Simulation summary

Calculations on the (110) surface of MgNi2Al (space group Fm-3m) (8.3 Å film) with BLYP (remark: doubtful: it includes the strain energy of another functional's geometry) yield a surface energy of 0.82 J/m².
With r²SCAN, we obtain for Er3GaS6 (space group Cmc21) a hole Frohlich coupling of 1.55, a hole polaron binding of 57 meV, a hole polaron mass of 0.94 m_e and a mean longitudinal polar phonon of 36 meV.
Calculations on CaBe2Ge2-type Ni2NdAs2 with r²SCAN yield a volume of 16.5 Å³ per atom. As measured, it has a volume of 16.15 Å³/atom (diffraction).
Calculations on the (010) surface plane of CuSi2P3 (space group Cc) (outermost layer CuSiP2, subsurface Si2P2, from the bulk band edges) with r²SCAN yield a surface electron affinity of 4.38 eV.
With GW (G₀W₀@r²SCAN), we obtain for 18H-SiC a computed band gap of 3.25 eV. Experiment gives SiC (4H, P63mc) a band gap of 3.26 eV (below 5 K).
Calculations on nickel platinum telluride (Ni2PtTe6) (space group C2/m) with r²SCAN+rVV10 yield an interband ε2 (3 eV) of 9.0 and an interband ε2 (5 eV) of 6.0.
Calculations on Ca6Si2ON (space group Fm-3m) with r²SCAN yield a reflectance (450 nm) of 30 %, a reflectance (550 nm) of 27 %, a reflectance (633 nm) of 23 % and a reflectance (650 nm) of 22 %.
With r²SCAN, we obtain for non-crystalline Co73Nb16Si11 (remark: a learned potential made the glass) a harmonic heat capacity (500 K) of 0.396 J/(g K) and a harmonic heat capacity (600 K) of 0.400 J/(g K).
Calculations on cubic HfW2(110) covered by hexagonal Ti5Si3(10-10) with r²SCAN+rVV10 yield a work of separation of 5.84 J/m², a shortest distance across of 2.41 Å and a contact potential of 0.02 eV.
With r²SCAN+rVV10, we obtain for Si33Te49Se18 glass (remark: a learned potential made the glass) a density of 4.06 g/cm³.
Calculations on Tb2CrN4 (space group P21/m) with r²SCAN yield a hole mass (along b) of 0.72 m_e, a hole mass (at 2° from a) of 3.2 m_e and a hole mass (at 2° from the normal to the ab plane) of 4.6 m_e.
With r²SCAN+rVV10, we obtain for Y3SbAs2 (space group Immm) a nearest neighbours (Y–As) of 2.89 Å and a nearest neighbours (Y–Sb) of 2.98 Å.
With PBE0, we obtain for Bi4Ge3O12 (space group I-43d) an electronic permittivity of 3.86. In the lab, Bi4Ge3O12 (I-43d) shows an electronic permittivity of 4.335 (cubic eulytite, single crystal, 300 K, IR reflectivity).
With r²SCAN, we obtain for AuGe2SiP4 (space group Fmm2) (remark: metallic, and in good metals electrons carry most of the heat) a bulk over shear modulus of 2.03, a longitudinal sound speed of 5.07 km/s, a transverse sound speed of 2.77 km/s, a mean sound speed of 3.08 km/s, a Debye temperature of 338 K and a minimum lattice thermal conductivity of 0.80 W/(m K).
With SevenNet-l3i5 (machine-learned potential), we obtain for ZrPb3O8 (space group C222) an elastic Debye temperature of 225.8 K.
With r²SCAN, we obtain for lutetium titanium oxide (Lu2TiO5) (space group Pnma) (temp. 300 K) a lattice thermal conductivity of 7.0 W/(m K), an isotopically pure lattice thermal conductivity of 7.0 W/(m K), a lattice thermal conductivity in 100 nm grains of 4.1 W/(m K), a lattice thermal diffusivity of 2.8 mm²/s, an isochoric heat capacity of 2.50 MJ/(m³ K) and a heat capacity weighted anharmonic linewidth percent of frequency of 2.3.